r2SCAN+rVV10 gives Sn$_4$Rb$_3$Br$_{12}$ (space group Im-3) a mean interband ε2 from 800 to 2500 nm of 0.10.

r2SCAN gives Fe$_2$La$_3$Ge$_7$ (space group Cmmm) a net moment of 0.00 μB per atom.

r2SCAN gives a (1 1 0)-oriented surface of Pt$_3$Ni$_5$ (space group Cmmm) (terminated by a half-occupied layer of Ni over NiPt) a tensile surface stress averaged over directions of 1.7 N/m.

MACE-MPA-0 (machine-learned potential) predicts that GaMnIr$_2$ (space group P4/mmm) has a lowest optical phonon at the zone centre (negative if imaginary) of 100.1 cm⁻¹.

r2SCAN gives NbTaWMo (space group Cmm2) a calculated band gap of 0.00 eV.

r2SCAN+SOC gives free holes in AuCuS$_4$ (space group P2/c) (remark: The undoped crystal's own electrons and holes change the coefficient by 10 μV/K or more up to 10¹⁸ per cm³ at 300 K, up to 10¹⁹ at 600 K and up to 10²⁰ at 900 K, and the second set's often at heavier doping and lower temperature too. Those values, of which some even have their sign reversed, hang on the gap, and on giving electrons and holes the same relaxation time. r2SCAN usually makes a gap too narrow. HSE06 gives these bands a gap of 0.71 eV) a Seebeck coefficient at 300 K (doping 1e+18 per cm³) of 320 μV/K, a Seebeck coefficient at 300 K (doping 1e+19 per cm³) of 283 μV/K, a Seebeck coefficient at 300 K (doping 1e+20 per cm³) of 127 μV/K and a Seebeck coefficient at 300 K (doping 1e+21 per cm³) of 46 μV/K.

r2SCAN+rVV10 predicts that KUSe2Cl (space group P21/m) has a field gradient Vzz (K) of -0.75 ×10²¹ V/m², a field gradient's asymmetry (K) of 0.48, a quadrupole coupling size (K) of 1.10 MHz, a highest NQR line (K) of 0.571 MHz, a field gradient Vzz (Cl) of 3.74 ×10²¹ V/m² and a field gradient's asymmetry (Cl) of 0.16.

HSE06, corrected for spin-orbit coupling predicts that kagome Sn$_2$Fe$_3$ has an energy of formation of 0.00 eV per atom.

r2SCAN+U predicts that Cr$_2$MgO$_6$ (space group Amm2) has an electron mass (along a) of 1.2 m_e, an electron mass (along b) of 3.9 m_e and an electron mass (along c) of 17 m_e.

r2SCAN gives AlCu$_6$Sc (space group Pm-3) a colour CIELAB (L*) of 81, a colour CIELAB (a*) of -1, a colour CIELAB (b*) of 4 and a colour CIELAB (C*) of 4.

r2SCAN gives InSrAs (space group P4/nmm) an energy of formation of -0.90 eV per atom.

r2SCAN+rVV10 gives a (1 0 0)-oriented surface of NaSbI$_4$ (space group P2/c) a surface energy of 0.09 J/m².

r2SCAN+rVV10 gives Y$_2$Bi$_2$Te$_3$S$_3$ (space group Pm) a mean electron mass of 0.42 electron masses.

r2SCAN predicts that BeCdSe$_2$ (space group Pna2$_1$) has a largest longitudinal e of 0.11 C/m², a largest longitudinal d of 1.9 pC/N, a largest shear d of 4.6 pC/N, a size of hydrostatic d of 0.7 pC/N, a largest longitudinal g of 23.0 mV m/N and a largest thickness coupling k2 of 0.1 %.

rev-vdW-DF2 gives W$_3$S$_4$Se$_2$ (space group Amm2) a calculated band gap of 1.05 eV.

Experimentally, Pt3V (I4/mmm) has a volume of 14.36 Å³/atom (diffraction). PBEsol predicts that D022 Pt$_3$V (space group I4/mmm) (↑↓↑↓ spin stacking of (110) planes) has a volume of 14.4 Å³ per atom.